Q: What does r2SCAN+rVV10 with HSE06 band edges give for Y on Th's site in BaThBr6 (space group Pmma) (remark: further charges may be stable)?
A: The emission FWHM at 300 K for electron capture in charge state 0 is 0.57 eV.

Q: What does r²SCAN give for Pd7Ge2Te (space group No. 139)?
A: The absorptive part of the interband relative permittivity at 3 eV is 11 and the absorptive part of the interband relative permittivity at 5 eV is 6.6.

Q: What does r2SCAN+rVV10 give for F-43m CdTe(111)B on P-3m1 CaMg2N2(0001)?
A: The work of separation (WoS) is 0.787 J/m^2, the minimum atom–atom distance between film and substrate is 2.16 Å and the potential step due to the interface dipole is 0.834 eV.

Q: What does r2SCAN+rVV10 give for W(110) on ZnWO4(010) (wolframite structure)?
A: The interface spacing is 1.65 Å.

Q: What does r2SCAN+rVV10 with HSE06 band edges give for the TiO2(100) (P4_2/mnm)/rhombohedral SrNiF6(11-20) interface?
A: The band offset VBM(TiO2) − VBM(SrNiF6) is 2.68 eV and the band offset CBM(TiO2) − CBM(SrNiF6) is 2.22 eV.

Task: estimate the r²SCAN result for Ba3CuSb2O9 (space group No. 36).
Answer: splitting between the top valence band and the next same-spin band 0.00 eV

Task: estimate the r2SCAN+rVV10 result for AlSiS3 (space group No. 162).
Answer: V_zz at the Al nucleus -0.23 ×10²¹ V/m², EFG asymmetry parameter η at the Al site 0.00, Al quadrupolar coupling magnitude 0.822 MHz, highest NQR transition frequency for Al 0.247 MHz, V_zz at the Si nucleus -4.27 ×10²¹ V/m² and EFG asymmetry parameter η at the Si site 0.00

Q: What does GGA-PBEsol give for the (100) surface plane of Na2BaSiSe4 (space group No. 121) (3.7 Å slab)?
A: The surface electron affinity is 3.6 eV.

Task: estimate the r²SCAN result for Cd3OsO6 (space group No. 206).
Answer: crystallographic density D_x 7.81 g/cm^3, crystal binding energy relative to isolated atoms 4.00 eV per atom and density of states at the Fermi energy 0.242 per eV per atom

In the lab, unstrained MgTe (phase not stated) shows a band gap of 3.49 eV.
Task: estimate the vdW-DF3-opt1 result for MgTe (space group No. 225) (+1.5% (111) biaxial strain).
Answer: calculated band gap 0.2 eV

Task: estimate the rVV10 result for a 2D sheet of InBi2Se4 (space group No. 166) (1 ML).
Answer: calculated band gap 0.0 eV

Q: What does r2SCAN+rVV10 give for Sb16Te3 (space group No. 166)?
A: The ΔH_f is 0.0 eV per atom.

Q: What does r²SCAN give for LaYRuPd (space group F-43m)?
A: The ΔH_f is -0.5 eV per atom.

Task: estimate the r2SCAN+U result for Ac4NiGa3O12 (space group No. 139).
Answer: number of electrons in occupied 6d states per Ac atom 1.0, band center ε_6d − E_VBM of occupied Ac states -3.06 eV, number of electrons in occupied 5f states per Ac atom 0.4, band center ε_5f − E_VBM of occupied Ac states -2.80 eV, number of electrons in occupied 2p states per O atom 4.8 and band center ε_2p − E_VBM of occupied O states -2.62 eV

Task: estimate the r²SCAN result for TiTa2Au (space group No. 99).
Answer: bandgap calculated with spin–orbit coupling (SOC) 0.00 eV

Q: What does r²SCAN give for Heusler Co2HfSn?
A: The mean Co on-site force constant is 125 N/m, the mean Hf on-site force constant is 206 N/m and the mean Sn on-site force constant is 184 N/m.

Task: estimate the r2SCAN+rVV10 result for NiSnS (space group No. 29).
Answer: average volume per atom 17 Å³/atom

Q: What does r²SCAN give for Rb3CuO2 (space group P21/c)?
A: The rms atomic displacement of rubidium per Cartesian direction at 298 K is 0.152 Å, the rms atomic displacement of copper per Cartesian direction at 298 K is 0.128 Å and the rms atomic displacement of oxygen per Cartesian direction at 298 K is 0.162 Å.

Q: What does r2SCAN + SOC give for BaIn2P2 (space group No. 11) (remark: The undoped crystal's own electrons and holes change the coefficient by 10 μV/K or more up to 10¹⁹ per cm³ at 900 K, and the second set's often at heavier doping and lower temperature too. Those values hang on the gap, and on giving electrons and holes the same relaxation time. r2SCAN usually makes a gap too narrow. HSE06 gives these bands a gap of 0.96 eV)?
A: The σ/τ at zero doping and T = 600 K is 0.0056 ×10¹⁸ per Ω m s and the σ/τ at zero doping and T = 900 K is 0.094 ×10¹⁸ per Ω m s.

Experimentally, Ca4GdO(BO3)3 (Cm) has a static permittivity of 14 (along b, free permittivity ε22).
Task: estimate the RPBE result for Ca4GdO(BO3)3 (space group Cm).
Answer: ε_s 13

Task: estimate the r²SCAN result for LiRhP4O12 (space group No. 15).
Answer: electron effective mass along c 0.72 m0 and effective mass of electrons along the crystallographic b axis 0.96 m0

Task: estimate the r²SCAN result for Hf3ZrN4 (space group P63/mmc).
Answer: unscreened Drude plasma energy 4.02 eV, minimum Drude plasma frequency over polarization directions 3.80 eV, lowest bulk plasmon energy 3.30 eV, transparency bandwidth above the plasmon resonance 0.00 eV, localised surface plasmon Q factor (−ε_1/ε_2) for 633 nm light 1.3 and absorptance averaged over the solar spectrum in the opaque limit 28 %

Q: What does r2SCAN+SOC give for Cd3Pt4Zn (space group I4/mmm)?
A: The near-Fermi-level density of states (DOS, window half-width ≈ 0.2 eV) is 0.253 states/eV per atom.

Task: estimate the HSE result for C13H21NaO4 (space group No. 1).
Answer: calculated band gap 5.2 eV

Q: What does HSE give for Ca2InTaO6 (space group P21/c)?
A: The calculated band gap is 5.7 eV.

Task: estimate the GGA-PBEsol result for La4Se3O4 (space group No. 38) (remark: doubtful: the k-mesh, or the interpolation on it, may be too coarse).
Answer: orientationally averaged electronic relative permittivity ε_r,∞ 10.40

Task: estimate the r2SCAN + SOC result for InIrBr6 (space group No. 5).
Answer: spin splitting ΔE_VB 36 meV, conduction-band spin splitting Δ_c 8 meV and conduction-band spin-splitting coefficient α 0.05 eV Å

Q: What does r²SCAN give for PtTi3Te6 (space group No. 148)?
A: The unscreened Drude plasma energy is 2.29 eV, the minimum Drude plasma frequency over polarization directions is 2.18 eV, the lowest bulk plasmon energy is 17.89 eV, the absorptance averaged over the solar spectrum in the opaque limit is 52 %, the T_lum (film thickness 10 nm) is 33 % and the bandwidth of hyperbolic dispersion is 0.00 eV.

Q: What does r²SCAN give for ScMg2Zn (space group I4/mmm) (remark: metallic, and in good metals electrons carry most of the heat)?
A: The electronic thermal conductivity at 300 K from the Wiedemann–Franz law (PBEsol) is 44 W/m·K, the Pugh's ratio B/G is 1.51, the v_l is 5.64 km s⁻¹, the transverse acoustic velocity is 3.34 km s⁻¹, the Debye sound velocity v_D is 3.70 km s⁻¹, the T_D is 405 K and the minimum phonon thermal conductivity is 0.92 W/m·K.

Q: What does HSE give for MgRuGa (space group Pmmm) (+2.4% biaxial strain in the (100) plane, other dimensions held)?
A: The lowest zone-center optical phonon frequency (negative if imaginary) is 139.7 cm-1.

Task: estimate the r²SCAN result for the (110) surface of Zn2InPN4 (space group Pmn21) (ending in In over N).
Answer: occupied surface-state energy referenced to the valence band top 0.10 eV, lowest empty surface level below the bottom of the conduction band 0.20 eV and isotropic surface stress f (tensile positive) -0.2 N/m

Task: estimate the HSE result for YV2Sn2 (space group I4/mmm) (remark: without LO-TO splitting).
Answer: maximum zone-center phonon frequency (no LO-TO splitting) 285 cm-1